Simulation summary

CsRbSn2I6 (Fm-3m, #225) was studied in HSEsol, where its ΔE_f equals -0.97 eV atom⁻¹. Na2TeO3 (P21/c, #14) was studied in rev-vdW-DF2, where its ΔE_f equals -1.60 eV atom⁻¹. When it is measured, the formation enthalpy is -1003 kJ/mol, or -1.733 eV/atom. Within MACE-MPA-0 (machine-learned potential), C11b TaNi2 is found to have a ΔE_f of -0.33 eV atom⁻¹. Within r²SCAN, Sc2OsIr (Fm-3m) is found to have a ΔE_f of -0.77 eV atom⁻¹. Within PBE+U, KCoFe3O7 (P3) is found to have a ΔE_f of -1.54 eV atom⁻¹. ThSn3N (P4/nmm, #129) (spin-paired calculation) was studied in r²SCAN, where its ΔE_f equals -0.70 eV atom⁻¹. K2ZnGeS4 (P42/nnm, #134) was studied in r2SCAN+rVV10, where its ΔE_f equals -1.03 eV atom⁻¹. Within PBE, K2Mo2RuAs3 (Amm2, #38) is found to have a ΔE_f of -0.41 eV atom⁻¹. MgRh2 (Fd-3m) was studied in r²SCAN, where its ΔE_f equals -0.25 eV atom⁻¹. Within PBEsol, Ti3AlB (Pm-3m, #221) is found to have a ΔE_f of -0.40 eV atom⁻¹. W2RuCu (I4/mmm, #139) was studied in r²SCAN, where its ΔE_f equals 0.26 eV atom⁻¹. Within r²SCAN, SrSmAl8 (C2/m, #12) is found to have a ΔE_f of -0.27 eV atom⁻¹. Within r²SCAN, Gd2OsB6 (Pbam, #55) is found to have a ΔE_f of -0.64 eV atom⁻¹. Within r2SCAN+rVV10, YAuSb (F-43m, #216) is found to have a ΔE_f of -0.80 eV atom⁻¹. Within r²SCAN, LiCuO (P63/mmc) is found to have a ΔE_f of -1.17 eV atom⁻¹. When LiCuO (I4/mmm) is measured, the formation enthalpy is -391.9 kJ/mol (powder, 298 K, oxide melt drop solution calorimetry). Within PBE, CaPt8Be4 (I4/mmm, #139) is found to have a ΔE_f of -0.54 eV atom⁻¹. Within vdW-DF-cx, InSbBr6 (C2, #5) is found to have a ΔE_f of -0.70 eV atom⁻¹. Ag2ZnCl4 (I-42m) was studied in r2SCAN+rVV10, where its ΔE_f equals -0.94 eV atom⁻¹. Within PET-OMat-S (machine-learned potential), GaB3P4 (P-43m, #215) is found to have a ΔE_f of -0.21 eV atom⁻¹. Within r²SCAN, HfPt2Zn (Fm-3m, #225) is found to have a ΔE_f of -0.92 eV atom⁻¹. Rb2CuFeCl6 (I4/mmm, #139) was studied in HSE06, where its ΔE_f equals -1.43 eV atom⁻¹. Within r²SCAN, Ra2NiPdH6 (I4mm, #107) is found to have a ΔE_f of -0.44 eV atom⁻¹. Within r2SCAN+rVV10, NaIO2F2 (P2/c, #13) is found to have a ΔE_f of -1.50 eV atom⁻¹. As measured, NaIO2F2 (phase not stated) has a formation enthalpy of -848.7 kJ/mol (single crystal, 298 K). CdS (P63/mmc, #194) was studied in PET-OMAD-S (machine-learned potential), where its ΔE_f equals -0.50 eV atom⁻¹. Measurements on CdS (hexagonal, P63mc) find a formation enthalpy of -149.4 kJ/mol (298 K). Within r²SCAN, BaRh2GeSi (I4mm, #107) is found to have a ΔE_f of -0.89 eV atom⁻¹. La3Cu3As4 (C2/m) was studied in r2SCAN+rVV10, where its ΔE_f equals -1.10 eV atom⁻¹. Within PBEsol, LaCoC (P42/mmc, #131) is found to have a ΔE_f of -0.17 eV atom⁻¹. H4P3O2Cl7 (P1, #1) was studied in r2SCAN+rVV10, where its ΔE_f equals -0.86 eV atom⁻¹. Within PBE, Na2Ir3B5 (C2) is found to have a ΔE_f of -0.20 eV atom⁻¹. Lu3TiN4 (Pm-3m, #221) was studied in PBEsol, where its ΔE_f equals -1.85 eV atom⁻¹. Within r2SCAN+rVV10, TlFeBr3 (Pnma, #62) is found to have a ΔE_f of -0.82 eV atom⁻¹. Within PET-OMAD-S (machine-learned potential), ScPb3S4 (Pm-3m) is found to have a ΔE_f of -0.76 eV atom⁻¹.